[r2SCAN] CaMg2Au4 (I4/mmm): energy above hull = 5 meV/atom, cohesive energy = 3.41 eV/atom, states at Fermi level = 0.27 per eV per atom, unenhanced Sommerfeld coefficient = 4.41 mJ/(mol K²), density = 10.62 g/cm³, formation energy with spin-orbit coupling = -0.675 eV/atom
[r2SCAN] tetragonal Zr2TiAgN (P4/mmm, No. 123): energy above hull = 52 meV/atom, cohesive energy = 5.60 eV/atom, states at Fermi level = 0.44 per eV per atom, unenhanced Sommerfeld coefficient = 5.15 mJ/(mol K²), density = 7.04 g/cm³
[r2SCAN] orthorhombic GdAuZn2 (Cmcm, No. 63): energy above hull = 9 meV/atom, cohesive energy = 3.16 eV/atom, states at Fermi level = 0.64 per eV per atom, unenhanced Sommerfeld coefficient = 6.00 mJ/(mol K²), density = 10.57 g/cm³, formation energy with spin-orbit coupling = -0.581 eV/atom
[r2SCAN] hexagonal Hf6PtBi2 (P-62m, No. 189): energy above hull = 0.0 meV/atom, cohesive energy = 5.83 eV/atom, states at Fermi level = 0.50 per eV per atom, unenhanced Sommerfeld coefficient = 10.62 mJ/(mol K²), density = 14.15 g/cm³, formation energy with spin-orbit coupling = -0.431 eV/atom
[r²SCAN+rVV10] orthorhombic CaSb2 (Cmcm, No. 63): energy above hull = 0.0 meV/atom, cohesive energy = 3.33 eV/atom, states at Fermi level = 0.22 per eV per atom, unenhanced Sommerfeld coefficient = 1.59 mJ/(mol K²), density = 5.59 g/cm³, formation energy with spin-orbit coupling = -0.732 eV/atom; vs expt.: CaSb2 (P21/m): Sommerfeld coefficient 1.779 mJ/(mol K²) (from 0.55 to 4 K, by heat capacity, on a single crystal)
[r2SCAN] orthorhombic RhPt3Ga2 (Pmc21, No. 26): energy above hull = 0.0 meV/atom, cohesive energy = 5.26 eV/atom, states at Fermi level = 0.42 per eV per atom, unenhanced Sommerfeld coefficient = 5.94 mJ/(mol K²), density = 15.7 g/cm³, formation energy with spin-orbit coupling = -0.534 eV/atom
[r2SCAN] rhombohedral LaRh3Si7 (R-3c, No. 167): energy above hull = 48 meV/atom, cohesive energy = 5.47 eV/atom, states at Fermi level = 0.09 per eV per atom, unenhanced Sommerfeld coefficient = 2.4 mJ/(mol K²), density = 6.22 g/cm³
[r2SCAN] Y3Pt3Al8 (C2/m): energy above hull = 64 meV/atom, cohesive energy = 5.07 eV/atom, states at Fermi level = 0.31 per eV per atom, unenhanced Sommerfeld coefficient = 10.2 mJ/(mol K²), density = 6.95 g/cm³, formation energy with spin-orbit coupling = -0.914 eV/atom
[r2SCAN] monoclinic Ca2AgZn3 (Cm, No. 8): energy above hull = 1 meV/atom, cohesive energy = 2.22 eV/atom, states at Fermi level = 0.55 per eV per atom, unenhanced Sommerfeld coefficient = 7.80 mJ/(mol K²), density = 5.02 g/cm³
[r2SCAN] orthorhombic Sc3RuGa2AlGe2 (Amm2, No. 38): energy above hull = 5 meV/atom, cohesive energy = 4.73 eV/atom, states at Fermi level = 0.24 per eV per atom, unenhanced Sommerfeld coefficient = 5.04 mJ/(mol K²), density = 5.82 g/cm³
[r²SCAN+rVV10] Hf2SbSe6 (C2/m): energy above hull = 42 meV/atom, cohesive energy = 4.67 eV/atom, states at Fermi level = 0.22 per eV per atom, unenhanced Sommerfeld coefficient = 4.59 mJ/(mol K²), density = 6.67 g/cm³, formation energy with spin-orbit coupling = -1.068 eV/atom
[r2SCAN] orthorhombic YCuGa2 (Cmmm, No. 65): energy above hull = 10 meV/atom, cohesive energy = 4.01 eV/atom, states at Fermi level = 0.45 per eV per atom, unenhanced Sommerfeld coefficient = 4.24 mJ/(mol K²), density = 6.63 g/cm³